Simulation summary

Crystal	Space group	System	Method	Remark	Result	lab value
AlPS2Se2	P1, #1	-	hybrid DFT (HSE06)	-	calculated band gap 2.76 eV	-
LaCuTa2O7Cl	P4/mmm, #123	-	r2SCAN and HSE06	has imaginary modes	electronic permittivity 4.28; refractive index 2.07; birefringence 0.049; reflectance below the gap 0.121; electronic polarisability 21.9 Å³ per formula unit; highest polar longitudinal frequency 1056 cm-1	-
La2Ir4CuAs3	P-4m2, #115	-	DFT (r2SCAN)	-	resistivity times mean free path along worst axis 59.4 ×10⁻¹⁶ Ω m²	-
fergusonite LuNbO4	C2/c	N on O's site, site 8f at 0.25 0.03 0.79, in the growth that favours it most	r2SCAN with HSE06 band edges	-	formation energy with Fermi level at valence band top (charge +3) -2.08 eV; formation energy with Fermi level at valence band top (charge +2) -0.92 eV; formation energy with Fermi level at valence band top (charge 0) 2.73 eV; formation energy with Fermi level at valence band top (charge -1) 4.53 eV	-
LiBaB3S6	Cc	-	r2SCAN+rVV10	-	lattice thermal conductivity along a at 300 K by the Boltzmann equation in r2SCAN 0.76 W/(m K); lattice thermal conductivity along b at 300 K by the Boltzmann equation in r2SCAN 0.72 W/(m K); lattice thermal conductivity along c at 300 K by the Boltzmann equation in r2SCAN 0.44 W/(m K); free path beyond which half of the heat is carried at 300 K by the Boltzmann equation in r2SCAN 15.8 nm; mean lattice thermal conductivity with one isotope of each element at 300 K by the Boltzmann equation in r2SCAN 0.64 W/(m K); share of the heat-carrying phonons' scattering that is by four-phonon collisions at 300 K by the Boltzmann equation in r2SCAN 35.0 %	-
PrPt4B	P6/mmm	(10-10) surface, ending in Pr2Pt2 over PtB	DFT (r2SCAN)	-	work function 3.87 eV	-
Ba2CrOsO6	P63mc, #186	-	DFT (r2SCAN)	-	largest atomic moment 2.19 μB; magnetisation 0.00 T	-
high-pressure clinoenstatite (MgSiO3)	C2/c	-	DFT (r2SCAN)	without LO-TO splitting	top optical phonon 1072 cm⁻¹	MgSiO3 (R-3): highest zone-centre phonon = 802 cm⁻¹ (powder, 293 K, Raman spectroscopy)
Sc10As3Te3	P-62m	-	DFT (PBEsol)	-	bulk modulus 87 GPa	-
Mg2Rh5ZnB2	P4/mbm, #127	Ag incorporated on the Mg sublattice (Ag_Mg), 1 out of 8	DFT (PBEsol)	-	substitution energy 1.78 eV	-
CuGeBi	P3m1, #156	-	hybrid DFT (HSE06)	-	volume 21.7 Å³ per atom	-
Sr5CaAg6	Immm, #71	-	DFT (r2SCAN)	-	plasma frequency 5.06 eV; rms Fermi velocity 6.02 ×10⁵ m/s; resistivity times mean free path 12.5 ×10⁻¹⁶ Ω m²; lowest plasma frequency 4.92 eV; highest plasma frequency 5.19 eV; resistivity times mean free path along best axis 11.9 ×10⁻¹⁶ Ω m²	-
C8H15Cl3HgN2	Cc, #9	-	r2SCAN+rVV10	-	mean Bader charge (N) -1.34 e; mean Bader charge (H) 0.06 e; mean Bader charge (Hg) 0.89 e; mean Bader charge (C) 0.32 e; mean Bader charge (Cl) -0.58 e	-
La3PdO6	R-3, #148	at a temperature of 300 K	DFT (r2SCAN)	-	lattice thermal conductivity 5.1 W/(m K); isotopically pure lattice thermal conductivity 5.1 W/(m K); lattice thermal conductivity in 100 nm grains 3.1 W/(m K); lattice thermal diffusivity 2.3 mm²/s; isochoric heat capacity 2.27 MJ/(m³ K); heat capacity weighted anharmonic linewidth percent of frequency 2.2	-
Hf3NiPt2GaAl2	Amm2, #38	-	DFT (r2SCAN)	-	colour CIELAB (L*) 78; colour CIELAB (a*) 1; colour CIELAB (b*) 3; colour CIELAB (C*) 3	-
InGaAs (In fraction 0.3125)–InAlAs (In fraction 0.5625) heterointerface (substrate: InP(001))	-	-	HSE06 + SOC	-	electron barrier from the first layer into the second 0.411 eV; hole barrier from the first layer into the second 0.293 eV; calculated first layer's gap 0.589 eV; calculated second layer's gap 1.29 eV	-
Li3Ni4SbO8	C2/m	-	r2SCAN+U shifted to the HSE06 gap	-	refractive index at 589 nm (at 25° from a) 2.00; refractive index at 589 nm (along b) 2.02; refractive index at 589 nm (at 60° from c) 2.05	-
Mg5PdAl	P4/mmm, #123	-	PET-MAD-S 1.6 (machine-learned potential)	-	bulk modulus 51 GPa	-
ZrIn2	I41/amd	-	DFT (r2SCAN)	-	phonon-limited resistivity at 300 K along the best direction 21.88 μΩ cm; ratio of the highest to the lowest resistivity by direction 1.32; phonon-limited resistivity at 77 K by Ziman's formula in r2SCAN 4.17 μΩ cm; rise of the phonon-limited resistivity with temperature at 300 K in r2SCAN 0.354 % per K; Drude lifetime of the electrons at 300 K in r2SCAN 16.6 fs; plasma energy in r2SCAN 3.52 eV	-
KCuBr3	P21/c, #14	-	r2SCAN+U+rVV10	-	mean Bader basin volume (K) 20.9 Å³; mean Bader basin volume (Cu) 12.5 Å³; mean Bader basin volume (Br) 34.3 Å³	-
YPS4	I41/acd	Ca on Y's site, site 8a at 0 0.25 0.38	r2SCAN with HSE06 band edges	-	emission width at 300 K (electron capture at charge 0) 0.50 eV	-
europium calcium oxyborate	Cm, #8	-	DFT (r2SCAN)	-	effective density of valence states at 300 K 3.8e+20 per cm³; distance to the next valence band of its spin 0.30 eV; distance to the valence top of the other spin 0.52 eV	-
a-La2O3–Lu2O3 (77 mol% La2O3, 23 mol% Lu2O3)	-	-	r2SCAN+rVV10	a learned potential made the glass; this method failed its lab check; its conductivities tend to be low	Allen-Feldman thermal conductivity at 300 K 0.711 W/(m K); thermal diffusivity at 300 K 0.340 mm²/s	-
La5Ge4	Pnma, #62	-	DFT (r2SCAN)	-	plasma frequency 0.78 eV; rms Fermi velocity 1.57 ×10⁵ m/s; resistivity times mean free path 148 ×10⁻¹⁶ Ω m²; lowest plasma frequency 0.58 eV; highest plasma frequency 0.87 eV; resistivity times mean free path along best axis 127 ×10⁻¹⁶ Ω m²	-
LuAlTa2O8	P2, #3	-	MACE-MPA-0 (machine-learned potential)	-	volume 11.6 Å³ per atom	-
NaPb2PuBr8	P-1, #2	-	r2SCAN+U	-	nearest neighbours (Pu–Br) 2.89 Å; nearest neighbours (Pb–Br) 2.94 Å; nearest neighbours (Na–Br) 2.99 Å	-
MgHgZnSe3	Cm, #8	-	DFT (PBEsol)	-	lowest optical phonon at the zone centre (negative if imaginary) 33.59 cm⁻¹	-
C8H26Ga2N4	P-1, #2	-	HSE06+D3	-	volume 8.4 Å³ per atom	volume = 9.65 Å³/atom (213 K, diffraction)
Tm0.7Si0.3O1.65 on a GaN substrate	-	-	r2SCAN with hybrid band edges	a learned potential made the glass; this method failed a lab check: barrier for electrons; 4f levels left out	electron barrier 2.27 eV	-
CoNiPt6	P4/mmm, #123	-	DFT (r2SCAN)	-	sizes of spin moments (with spin-orbit coupling, Co) 2.25 μB; sizes of spin moments (with spin-orbit coupling, Ni) 0.81 μB; sizes of spin moments (with spin-orbit coupling, Pt) 0.23 μB; net spin moment (with spin-orbit coupling) 4.21 μB per formula unit	-
C27H34N6RuSi3	R3, #146	99Ru Mössbauer resonance	r2SCAN+rVV10	-	isomer shift against Ru metal (Ru) -0.26 mm/s; quadrupole coupling (Ru) 0.53 mm/s; field gradient Vzz (Ru) 6.81 ×10²¹ V/m²; field gradient's asymmetry (Ru) 0.00	-
AgCoAsO4	I-4, #82	-	r2SCAN+U	-	elastic constant (C11) 97.3 GPa; elastic constant (C12) 65.4 GPa; elastic constant (C13) 62.8 GPa; elastic constant (C33) 61.3 GPa; elastic constant (C44) 14.0 GPa; elastic constant (C66) 17.4 GPa	-